CsU2O4F5 (Cmcm) by DFT (r2SCAN) => m_e* (DOS) 16 mₑ, effective density of states in the conduction band at 300 K 1.5e+21 per cm³, splitting between the lowest and second-lowest conduction bands 0.00 eV, hole effective mass m_p* 6.5 mₑ, m_h* (DOS) 5.3 mₑ, 300 K effective density of valence-band states N_V 3e+20 per cm³
Rh2SbTe (P-6m2) by DFT (r2SCAN) => mean Bader basin volume V_Bader of Rh 17.5 Å³, mean Bader basin volume V_Bader of Sb 20.6 Å³, mean Bader basin volume V_Bader of Te 22.7 Å³
GaAmTeO6 (P-31c) by DFT (r2SCAN) => fully spin-polarised energy range at the top of the valence band 2.13 eV, spin splitting between the conduction band edges 1.27 eV
CaYCuZn (P4mm) by DFT (r2SCAN) => Y 4d orbital occupancy per atom 2.6, barycentre of the filled part of the Y 4d band referenced to the Fermi energy -1.82 eV, Cu 3d orbital occupancy per atom 9.8, barycentre of the filled part of the Cu 3d band referenced to the Fermi energy -3.00 eV, Zn 3d orbital occupancy per atom 10, barycentre of the filled part of the Zn 3d band referenced to the Fermi energy -7.23 eV
La3GaSe6 (Cmc21) by DD-RSH-CAM with spin-orbit coupling => calculated bandgap 2.78 eV
Ba6Sb2AsSe (P21/c) by r²SCAN+rVV10 => magnetization 0.027 T, spin polarization at the Fermi level 94 %
Li5AlO4 (P2/m) by DFT-LDA (remark: doubtful: it includes the strain energy of another functional's geometry) => ΔH_f -2.36 eV/atom
C14H10N2Se (C2/c) by r²SCAN+rVV10 => energy above the convex hull 239 meV per atom, cohesion energy 5.24 eV/atom, calculated density 1.77 g/cc
CoNiIr2 (C2/m) by DFT (r2SCAN) => real part of the relative permittivity at 633 nm -16, ε_2 at 633 nm 27
glassy Al2O3-PbO-GeO2-ZrO2 (molar ratio 29.9:29.9:20.8:19.5) by r²SCAN+rVV10 (remark: a learned potential made the glass) => mass density (ρ) 5.09 g/cc
β-Cu2HgI4, -1.5% [001] uniaxial strain by GFN1-xTB (tight binding) => volume per atom 33.3 A^3/atom [experiment: unstrained Cu2HgI4 (I-42m): volume = 32.45 Å³/atom (diffraction)]
SrCu2GeS4 (P3221), antisite Ge on the Cu sublattice (Ge_Cu), at the defect's most favorable μ limit by r²SCAN with HSE06 band edges => defect formation energy of the +3 charge state for E_F at the valence band edge 0.56 eV, defect formation energy of the +1 charge state for E_F at the valence band edge 0.32 eV, defect formation energy of the 0 charge state for E_F at the valence band edge 2.05 eV, defect formation energy of the -2 charge state for E_F at the valence band edge 5.26 eV, defect formation energy of the -3 charge state for E_F at the valence band edge 7.90 eV
Ag3VO4 (Pmn21) by r²SCAN + spin-orbit coupling => r²SCAN bandgap including SOC 1.12 eV
HfGeO4 (I41/a), (001) surface by DFT (r2SCAN) => surface energy γ 1.19 J m-2
Ba2ZnS3 (Pnma) by r²SCAN+rVV10 => K_0 50 GPa
Sr2ScPt4Sn3 (P-4m2) by DFT (r2SCAN) => volume-specific absorption cross-section σ_abs/V of a small sphere in H₂O (400–700 nm) 22 μm²/μm³, volume-specific absorption cross-section σ_abs/V of a small sphere in H₂O (700–1350 nm) 8.2 μm²/μm³
Fe4Ni5 (I4/mmm) by DFT (PBEsol) => electron-phonon mass enhancement parameter λ of minority-spin carriers 0.84, minority-spin transport electron-phonon coupling constant 0.86
Au2AgAl (P4/mmm), (110) surface, slab thickness = 4.4 Å by hybrid DFT (HSE06) => DOS within ~0.2 eV of E_F 0.474 states/eV per atom
Ba(OH)Br (Pnma), (100) surface, top layer Br, then O, from the bulk band edges by DFT (r2SCAN) => surface electron affinity χ 2.08 eV
Ni14GaAs (P4/mmm) by r²SCAN + spin-orbit coupling => magnetic polarization J (spin only) 0.53 T
Cu2MgSiTe3S (Cm) by r²SCAN+rVV10 and r²SCAN (remark: signs depend on the cell's orientation) => e31 coefficient -0.05 C/m2, e32 coefficient 0.09 C/m2, e33 coefficient 0.12 C/m2, e35 coefficient 0.03 C/m2
ZnInAsSe (R3m), under biaxial strain of -0.5% in the (0001) plane by MACE-MPA-0 (machine-learned potential) => energy difference ΔE with respect to the unstrained lattice 0.453 meV per atom, mean in-plane stress σ_∥ (positive = tensile) -0.544 GPa
Ta8Ag (I4/mmm) by LDA (VWN) => DOS within ~0.2 eV of E_F 0.901 states/eV per atom
AgBiZrS4 (Imma) by DFT (r2SCAN) => shear modulus 22.9 GPa, tensile modulus 61.4 GPa, Poisson's ratio ν 0.34, calculated density 5.23 g/cc, modulus of hydrostatic compression 63.0 GPa, universal anisotropic index 0.60
LaScPd6 (P4/mmm) by DFT (r2SCAN) => ħω_p (intraband, unscreened) 3.92 eV, lowest plasmon energy ħω_pl 9.70 eV, percentage of solar radiation absorbed by an opaque slab 50 %, luminous transmittance T_lum for a 10 nm thin film 16 %, energy width ΔE of the hyperbolic window 0.00 eV, mean imaginary dielectric constant ε₂ due to interband transitions at wavelengths of 800 to 2500 nm 8.4
Na3As (P63/mmc) by r²SCAN + spin-orbit coupling => r²SCAN bandgap including SOC 0.61 eV
ZrGeSe3S (Cmc21) by r²SCAN+rVV10 => ΔH_f -0.94 eV/atom
GdThBi2 (R-3m) by DFT (r2SCAN) => maximum local magnetic moment 7.11 Bohr magnetons, magnetization 0.00 T, Fermi-level spin polarization magnitude 0.00 %, energy of the lowest non-ferromagnetic order relative to the ferromagnetic state -5 meV per magnetic atom
CuGeSb (P213) by DFT (PBEsol) => lowest zone-center optical phonon frequency (negative if imaginary) 38.76 1/cm
VTa3CN3 (P3m1) by SevenNet-l3i5 (machine-learned potential) => Hill-averaged shear modulus G_H 144.4 GPa, E_Hill 377.7 GPa, elastic stiffness c11 512.9 GPa, elastic stiffness c12 244.5 GPa, elastic stiffness c13 171.8 GPa, elastic stiffness c33 757.9 GPa
NbNi2Ir (Cmcm) by DFT (r2SCAN) => real part of the relative permittivity at 633 nm 9.8, ε_2 at 633 nm 41
GeIBr2 (C2/m), at 6 GPa by rVV10 => lowest zone-center optical phonon frequency (negative if imaginary) 38.54 1/cm